With LDA, we obtain for WMo<sub>3</sub> (Cmmm, No. 65) a N(E) within ~0.2 eV of E<sub>F</sub> of 0.600 states/eV per atom and an average Fermi velocity of 7.240 10⁵ m/s.
Calculations on TiTaGaC (P-3m1) with HISS yield a calculated VBM–CBM gap of 0.00 eV.
With r2SCAN+rVV10, we obtain for AlP(110) on ZnGeP<sub>2</sub>(110) a reversible work per unit area to separate the interface into two free surfaces of 2.15 J/m^2, a minimum film–substrate interatomic distance of 2.33 Å and an interface dipole energy of -0.17 eV.
With r²SCAN, we obtain for InGa<sub>3</sub>Al (C2/m, No. 12) a mean Bader atomic volume of indium of 24.5 Å^3, a mean Bader atomic volume of gallium of 20.7 Å^3 and a mean Bader atomic volume of aluminum of 14.3 Å^3.
With r2SCAN+rVV10, we obtain for Ba<sub>2</sub>CuBi (Fm-3m, No. 225) a cell volume per atom of 35.3 Å³/atom.
With r²SCAN, we obtain for SnVSe<sub>2</sub> (P6<sub>3</sub>/mmc, No. 194) a ρλ along the worst axis of 49.6 ×10⁻¹⁶ Ω m².
Calculations on the (001) surface plane of MoRuP (Pnma, No. 62) (Mo termination above P) with r²SCAN yield a change in distance of the outermost Mo atoms from the slab midplane on relaxation of -0.32 Å.
Calculations on Mg<sub>4</sub>In<sub>2</sub>N (I4<sub>1</sub>/amd, No. 141) with r²SCAN yield a real part of the dielectric constant at a wavelength of 633 nm of 10 and an absorptive part ε<sub>2</sub> of the complex permittivity for 633 nm light of 23.
Calculations on CaCuTeF (P4/nmm, No. 129) (biaxial ε<sub>∥</sub> = +0.75%, (001) plane) with LAK yield a cell volume per atom of 19.7 Å³/atom.
With r2SCAN+rVV10 with HSE06 band edges, we obtain for Mg vacancy in MgBeSn2As4 (I-4) an unpaired-spin count for q = +2 of 0.00, an unpaired-spin count for q = +1 of 1, an unpaired-spin count for q = 0 of 0.00 and an unpaired-spin count for q = -2 of 0.00.
With PBEsol+DMFT, we obtain for Sr2Ni4Si3 (I-4m2) (on the lattice of Sr2Pt4Si3) a highest long-lived on-site d-electron moment in the paramagnetic (PM) phase of 0.219 μB, an instantaneous d-shell moment (maximum over sites) of 0.989 μB and a quasiparticle mass renormalization of 1.514.
With r²SCAN, we obtain for CsIn<sub>3</sub>F<sub>10</sub> (Pmma, No. 51) a ΔE<sub>hull</sub> of 0.0 meV/atom, a cohesive energy of 4.08 eV/atom and a density of 5.13 g/cm³.
With r2SCAN + spin-orbit coupling, we obtain for SrLaON (P4/mmm, No. 123) a VB spin splitting of 0.00 meV, a VB spin-splitting coefficient α of 0.00 eV Å, a conduction-band spin splitting of 0.00 meV and a CB spin-splitting coefficient α of 0.00 eV Å.
With r²SCAN, we obtain for MgCdS<sub>2</sub> (I-42d, No. 122) a root-mean-square displacement of Mg along one axis at 298 K of 0.114 Å, a root-mean-square displacement of Cd along one axis at 298 K of 0.124 Å and a root-mean-square displacement of S along one axis at 298 K of 0.109 Å.
With r2SCAN+rVV10, we obtain for Hg<sub>2</sub>NpO<sub>4</sub> (P-1, No. 2) a G-modulus of 20 GPa and an elastic modulus (E) of 52 GPa.
With r²SCAN, we obtain for Sc<sub>2</sub>Te<sub>2</sub>Se (Fddd, No. 70) (remark: another defect is cheaper) a lowest formation energy of an A<sub>B</sub> + B<sub>A</sub> antisite defect pair of 7.22 eV.
With r2SCAN+U, we obtain for KAg2PuCl6 (R-3) a principal component of the electric field gradient at the potassium site of 0.40 ×10²¹ V/m², a quadrupole asymmetry parameter for potassium of 0.07, a magnitude of C<sub>Q</sub>(K) of 0.579 MHz, a frequency of the uppermost K NQR line of 0.290 MHz, a principal component of the electric field gradient at the silver site of 1.38 ×10²¹ V/m² and a quadrupole asymmetry parameter for silver of 0.20.
With PBE0, we obtain for an In<sub>Hf</sub>-Y<sub>Hf</sub> pair in m-HfO<sub>2</sub> (remark: the host may rearrange around In_Hf–Y_Hf(0)) a binding energy E<sub>b</sub> (In<sub>Hf</sub> (q = 0) + Y<sub>Hf</sub> (q = 0) → (In<sub>Hf</sub>-Y<sub>Hf</sub>) (q = 0), positive = bound) of 1.15 eV.
Calculations on Rb₂Li₂CeSe₄ (C2/m, #12) with r2SCAN+rVV10 yield a stiffness matrix element C<sub>46</sub> of 1.7 GPa.
Calculations on LaCo2Si4 (Pnma) with r²SCAN yield a cell volume per atom of 14.9 Å³/atom.
Calculations on KTlGeS<sub>3</sub> (C2/m, No. 12) with r2SCAN+rVV10 yield an incompressibility of 21 GPa.
Calculations on In<sub>3</sub>Ga<sub>4</sub>Sn<sub>4</sub> (Amm2, No. 38) with r²SCAN yield an imaginary part of the interband dielectric function at 3 eV of 6.7 and an imaginary part of the interband dielectric function at 5 eV of 1.6.
With r2SCAN+U, we obtain for 6H-BaFeO<sub>3</sub> (P6<sub>3</sub>/mmc, No. 194) a cell volume per atom of 12.8 Å³/atom. Experimentally, BaFeO3 (R3m) has a volume of 13.08 Å³/atom (293 K, diffraction).
Calculations on ErZnAsO (P4/nmm, No. 129) with r²SCAN yield a root-mean-square displacement of Er along one axis at 298 K of 0.078 Å, a root-mean-square displacement of Zn along one axis at 298 K of 0.107 Å, a root-mean-square displacement of As along one axis at 298 K of 0.095 Å and a root-mean-square displacement of O along one axis at 298 K of 0.080 Å.